First-principles data

Q: What does DFT-r2SCAN give for SrRhCuGe2 (space group I-4m2)?
A: The shear modulus of elasticity is 38.3 GPa, the Young's modulus is 99.2 GPa, the Poisson's ratio ν is 0.29, the density ρ is 7.01 g/cm3, the inverse volume compressibility is 79.6 GPa and the universal anisotropic index is 0.71.

Q: What does DFT-HSE06 give for a Hᵢ center in BaSbO₂Cl (space group Cmcm)?
A: The (-/+) charge transition level above the VBM is 2.56 eV and the (-/+) charge transition level below the CBM is 1.42 eV.

Q: What does DFT-r2SCAN give for the Mössbauer signal from 193Ir nuclei in Na₂IrH₂F₈ (space group C2/m)?
A: The isomer shift at Ir nuclei with respect to a metallic Ir absorber is -1.70 mm/s.

Task: estimate the DFT-r2SCAN result for La₂In₂Sn (space group Cmcm).
Answer: V/N 30.9 Å^3/atom

Task: estimate the DFT-r2SCAN result for Ti3Co2 (space group P4/mmm).
Answer: absorptive part of the interband relative permittivity at 0.5 eV 63, absorptive part of the interband relative permittivity at 0.75 eV 39, absorptive part of the interband relative permittivity at 1 eV 25, absorptive part of the interband relative permittivity at 1.25 eV 21, absorptive part of the interband relative permittivity at 1.5 eV 21 and absorptive part of the interband relative permittivity at 2 eV 19

Q: What does DFT-r2SCAN give for SrPd₃ (space group R-3m)?
A: The d_NN(Pd–Pd) is 2.72 Å and the Sr–Pd nearest-neighbor distance is 3.13 Å.

Task: estimate the r2SCAN with HSE06 band edges result for Sn on Zn's site in Zn2SnSiN4 (space group Pmn21) (in equilibrium with the phases into which the crystal would decompose) (remark: further charges may be stable).
Answer: formation energy E_f of the defect with charge +2 for a Fermi level at the top of the valence band -1.57 eV

Q: What does DFT-HSE06 give for NiScRhO₅ (space group P2₁/c)?
A: The largest atomic magnetic moment is 0.86 μB and the magnetization is 0.00 T.

Task: estimate the r2SCAN+rVV10 shifted to the HSE06 gap result for Rb₂Se₃ (space group Cmc2₁).
Answer: computed absorption threshold measured from the band-gap energy 0.13 eV, threshold energy for direct absorption of 10 per micrometer 2.13 eV, direct contribution to the absorption coefficient at 589 nm 9.7 per μm and theoretical maximum power conversion efficiency of a 0.5 μm thick solar cell from direct absorption 26.0 %

Q: What does DFT-PBEsol give for Sc₂Mn₃Co (space group P6₃/mmc)?
A: The net spin moment is 0.00 μB per atom.

Q: What does DFT-PBEsol give for SnSi₃ (space group P-4m2) (at 0.5 GPa)?
A: The lowest optical phonon frequency at Γ (imaginary shown as negative) is 87.39 cm^-1, the average lattice thermal conductivity at 300 K is 49.45 W m-1 K-1, the κ_L (⊥ c, 300 K) is 54.67 W m-1 K-1, the c-axis phonon thermal conductivity κ_ph at T = 300 K is 39.02 W m-1 K-1 and the average κ_L at 300 K (isotopically pure) is 55.16 W m-1 K-1.

Q: What does DFT-r2SCAN give for ScNiRhPt (space group Pmmm)?
A: The DOS at the Fermi level (SOC included) is 0.66 per eV per atom and the SOC-corrected cohesive energy is 5.50 eV atom⁻¹.

Q: What does r2SCAN+SOC give for Zr2VC3 (space group P4/mmm)?
A: The computed VBM–CBM gap is 0.00 eV.

Task: estimate the r2SCAN+rVV10 result for KNdGeS₄ (space group P2₁) (at 300 K).
Answer: ω at 50% κ_ph accumulation (100 nm grains) 38 cm^-1 and ω at 90% κ_ph accumulation (100 nm grains) 158 cm^-1

Task: estimate the DFT-r2SCAN result for Sr₄CdHgAs₄ (space group Cm).
Answer: E_form -1.11 eV atom⁻¹

Task: estimate the DFT-HSE06 result for NbReSeTe₃ (space group P3m1).
Answer: net spin moment 0.00 μB per atom

Task: estimate the DFT-r2SCAN result for Pd₈Zn₂As (space group Immm).
Answer: density of electronic states at ε_F 0.33 per eV per atom

Task: estimate the HSEsol result for pyrite-type MgTe₂ (space group Pa-3).
Answer: V/N 28.5 Å^3/atom
In the lab, MgTe2 (Pa-3) shows a volume of 28.89 Å³/atom (diffraction).

Task: estimate the DFT-r2SCAN result for trigonal YOF.
Answer: bulk modulus 146 GPa

Task: estimate the SG4 result for HfNiCuSi₂ (space group I-4m2).
Answer: DOS within ~0.2 eV of E_F 0.264 states/eV per atom

Q: What does r2SCAN shifted to the HSE06 gap give for LiMnOsO₆ (space group C2)?
A: The zero-frequency electronic refractive index is 2.65, the optical dielectric constant is 7.00, the refractive index at a wavelength of 589 nm is 2.90, the Δn(λ → ∞) is 0.549, the birefringence (λ = 589 nm) is 0.613 and the threshold energy for direct absorption of 1 per micrometer is 1.56 eV.

Task: estimate the r2SCAN+rVV10 result for Sr₂PbCdCl₈ (space group P2/m).
Answer: average Bader charge of Sr 1.63 e, average Bader charge of Pb 1.36 e, average Bader charge of Cd 1.26 e and average Bader charge of Cl -0.74 e

Task: estimate the r2SCAN and r2SCAN+rVV10 result for ZnIn₂Te₂Se₂ (space group P1).
Answer: optical dielectric constant 7.89, lattice contribution to the static dielectric constant 3.22, refractive index 2.81, birefringence magnitude 0.113, normal-incidence reflectivity from ε_∞ 0.226 and electronic polarizability volume 35.0 Å³ per formula unit

Task: estimate the PBEsol+DMFT result for Ag2Co8Ni (space group C2/m).
Answer: maximum long-time d-shell magnetic moment in the paramagnetic phase 1.254 μB, maximum equal-time d-shell moment 1.748 μB and mass enhancement m*/m 3.394

Task: estimate the DFT-HSE06 result for Nb₃PoI₇ (space group P3m1).
Answer: computed monolayer band gap 1.34 eV

Task: estimate the DFT-r2SCAN result for ZrW2O8 (space group C2/c).
Answer: density ρ 6.84 g/cm3, energy relative to the most stable decomposition products 30 meV atom⁻¹ and cohesive energy (E_coh) 6.70 eV atom⁻¹
Experiment gives ZrW2O8 (P213) a density of 5.08 g/cm³.

Task: estimate the DFT-r2SCAN result for MgPtAu (space group Cm).
Answer: avg. Im ε_inter for λ from 800 to 2500 nm 24

Task: estimate the HSE06 + spin-orbit coupling result for electrons in the conduction band of Ca₂Sb₂O₂Se₃ (space group C2/m).
Answer: Seebeck coefficient (1e+18 cm⁻³ doping, 600 K) -553 μV/K, Seebeck coefficient (1e+19 cm⁻³ doping, 600 K) -365 μV/K, Seebeck coefficient (1e+20 cm⁻³ doping, 600 K) -188 μV/K and Seebeck coefficient (1e+21 cm⁻³ doping, 600 K) -84 μV/K

Task: estimate the r2SCAN+rVV10 result for Ba₄PbAt₄ (space group C2/m).
Answer: computed direct gap E_g^dir 0.42 eV, computed E_g (with SOC) 0.21 eV and computed smallest direct gap including spin–orbit coupling (SOC) 0.30 eV

Q: What does r2SCAN+rVV10 shifted to the HSE06 gap give for Ag₃Ga₃SiSe₈ (space group P-4)?
A: The zero-frequency electronic refractive index is 2.61, the optical dielectric constant is 6.82, the refractive index at a wavelength of 589 nm is 2.91, the Δn(λ → ∞) is 0.063, the birefringence (λ = 589 nm) is 0.001 and the threshold energy for direct absorption of 1 per micrometer is 2.23 eV.

Q: What does r2SCAN and r2SCAN+rVV10 give for NH₄TiOF₃ (space group Pma2)?
A: The refractive index for light polarized along the a axis is 2.070, the index of refraction for b-polarized light is 1.628 and the n_c is 1.614.

Task: estimate the r2SCAN+U result for the V 2p3/2 core level of VF₄ (space group P2₁/c).
Answer: E_B measured from E_VBM 517.04 eV